DFT results

tetragonal RbAc5Se8 [I-4] by r²SCAN+rVV10 -> principal EFG component Vzz at the Rb site 1.61 ×10²¹ V/m², asymmetry parameter of the electric field gradient at Rb 0.00, abs(CQ) for Rb 5.20 MHz, maximum rubidium nuclear quadrupole resonance (NQR) frequency 2.60 MHz
tetragonal CaAuP [I-4m2] by r2SCAN meta-GGA -> volume 21.3 Å³ per atom; vs measured: CaAuP (P63/mmc): volume = 20.47 Å³/atom (diffraction)
orthorhombic FrAuO2 [Cmcm] by r²SCAN+rVV10 -> Au 5d orbital occupancy per atom 8.8, band center ε_5d − E_VBM of occupied Au states -4.18 eV, O 2p orbital occupancy per atom 5.0, band center ε_2p − E_VBM of occupied O states -2.94 eV
hexagonal Sc4PbC2Bi [P-6m2] by r2SCAN meta-GGA -> principal EFG component Vzz at the Pb site -88.2 ×10²¹ V/m², asymmetry parameter of the electric field gradient at Pb 0.00, principal EFG component Vzz at the C site 0.52 ×10²¹ V/m², asymmetry parameter of the electric field gradient at C 0.00, principal EFG component Vzz at the Bi site -79.6 ×10²¹ V/m², asymmetry parameter of the electric field gradient at Bi 0.00
iseite (Mn2Mo3O8) by DFT (PBEsol) -> Mn spin magnetic moment ms 3.81 μ_B, Mo spin magnetic moment ms 0.01 μ_B; vs measured: ordered moment = 4.2 μB (for Mn, with the two Mn sites' moments constrained to be equal, at 2 K, by neutron diffraction, on a powder)
tetragonal NaAlGe [P4/nmm] by r²SCAN+rVV10 -> modulus of rigidity 27 GPa, E 68 GPa
hexagonal Hf6CrSn2 [P-62m], +3.6% biaxial (10-10) strain at constant perpendicular cell length by DFT (PBEsol) -> average DOS within approximately ±0.2 eV of the Fermi level 0.833 states/eV per atom, energy difference ΔE with respect to the unstrained lattice 36.20 meV per atom, average in-plane stress (tensile positive) 7.545 GPa
monoclinic Zn3Te2Se [Cc], zinc vacancy defect (Vac_Zn), Wyck. 4a, frac. coords. 0 0.08 0, most defect-favoring growth limit by r²SCAN+rVV10 with HSE06 band edges (remark: further charges may be stable) -> formation energy ΔEf with the Fermi level at the center of the bandgap 0.59 eV
orthorhombic In3(BF4)F2 [Cmcm] by r²SCAN+rVV10 -> exfoliation energy 11.4 meV/Å^2, E_exf per atom 27 meV per atom, exfoliation energy from a more stable stacking 12.5 meV/Å^2, monolayer IP 5.74 eV
monoclinic Na2CePuBr8 [P2/m] by r²SCAN+U -> computed Eg^dir 1.07 eV, computed band gap with SOC 0.88 eV
monoclinic Co5Ni [C2/m] by r2SCAN meta-GGA -> volume 10.8 Å³ per atom
P213 RhSi(100) on Fm-3m TiN(100) by r²SCAN+rVV10 -> work of separation 1.65 J m-2, smallest cross-interface atomic separation 1.94 Å, Φ(RhSi) − Φ(TiN) 1.74 eV
cubic Sr2ZrIrO6 [Fm-3m] by r2SCAN meta-GGA -> volume 13.2 Å³ per atom
orthorhombic EuHfS3 [Pnma] by r2SCAN meta-GGA -> abs(CQ) for Hf 473 MHz, maximum hafnium nuclear quadrupole resonance (NQR) frequency 97.4 MHz
triclinic MgB2H6 [P1] by r2SCAN meta-GGA -> conduction-band effective mass at 12° from [11−1] 1.5 m₀, conduction-band effective mass at 6° from [1−10] 2.4 m₀, conduction-band effective mass at 22° from [101] 3.3 m₀
SrGaB2S3O3 [P1] by DFT (PBEsol) -> average DOS within approximately ±0.4 eV of the Fermi level 0.171 states/eV per atom, isotropic shear modulus μ (Hill approximation) 30.47 GPa, VRH-averaged elastic modulus E 80.01 GPa, maximum zone-centre phonon frequency ω_max of the modelled cell 1342 cm-1, isotropic Poisson ratio (VRH) 0.313, longitudinal sound speed in the polycrystalline material 5.614 km s⁻¹
tetragonal KEuPd2F8 [I422] by r2SCAN meta-GGA -> net magnetization 0.50 μB/atom
cubic LiAu3TiTe4 [P-43m] by HSE06 hybrid DFT -> computed band gap 1.52 eV
tetragonal MgScCu2 [P4/mmm] by r2SCAN meta-GGA -> cell parameter a 3.185 Å, cell length c 6.403 Å, density 5.020 g/cm^3, mean nearest-neighbour distance 2.761 Å
BaBO3 [P1] by HSE06 hybrid DFT -> computed band gap 5.35 eV
triclinic V6O5F19 [P1] by r²SCAN+U+rVV10 -> avg. Bader vol. (V) 6.4 Å³, avg. Bader vol. (O) 13.6 Å³, avg. Bader vol. (F) 13.8 Å³
Ir3In [I4/mmm] by DFT (PBEsol) -> volume 15.2 Å³ per atom
monoclinic Ba6AuGa2N [P21/c] by r2SCAN meta-GGA -> enthalpy of formation -0.48 eV/atom
Ba3Sn9Bi2 [Immm] by r2SCAN meta-GGA -> enthalpy of formation -0.34 eV/atom
monoclinic FeCo2 [P2/m] by r2SCAN meta-GGA -> principal EFG component Vzz at the Fe site 1.57 ×10²¹ V/m², asymmetry parameter of the electric field gradient at Fe 0.61
SrRh2Ge4 [P21/c] by r2SCAN meta-GGA -> volume 18.7 Å³ per atom
orthorhombic BaNiC2 [Amm2] by r2SCAN meta-GGA -> principal EFG component Vzz at the Ba site -21.1 ×10²¹ V/m², asymmetry parameter of the electric field gradient at Ba 0.03, abs(CQ) for Ba 121 MHz, maximum barium nuclear quadrupole resonance (NQR) frequency 60.3 MHz, principal EFG component Vzz at the Ni site 12.3 ×10²¹ V/m², asymmetry parameter of the electric field gradient at Ni 0.10
rhombohedral Na3La3SnS8 [R-3m] by r²SCAN+rVV10 -> in-plane (ab) hole effective mass 2.9 m₀, mh* along c 1.6 m₀
monoclinic K2Ni3F8 [C2/m] by HSE06 hybrid DFT -> computed Eg^dir 6.04 eV
Ba2CeS4 [Pbam] by HSE06 hybrid DFT -> computed band gap 2.33 eV
orthorhombic calcium ferrate(IV) [Pnma] by r²SCAN+U -> enthalpy of formation -2.23 eV/atom
tetragonal Na2Ca2Ta3O10 [I4/mmm] by r2SCAN meta-GGA -> λ_dip (reflectance) 640 nm, reflectance at the dip minimum 4 %